stibnite Sb2S3 / PBE0, Reuss's bound, as under hydrostatic pressure / bulk modulus B: 12 GPa [expt.: bulk modulus = 27.2 GPa (300 K, synchrotron powder XRD)]
CdSbAs (Pna21) / r²SCAN / bulk modulus B: 43 GPa
beta-NaFeO2-type GaLiS2 / r²SCAN / bulk modulus B: 47 GPa
ZrTbSe2 (R-3m) / r²SCAN / bulk modulus B: 91 GPa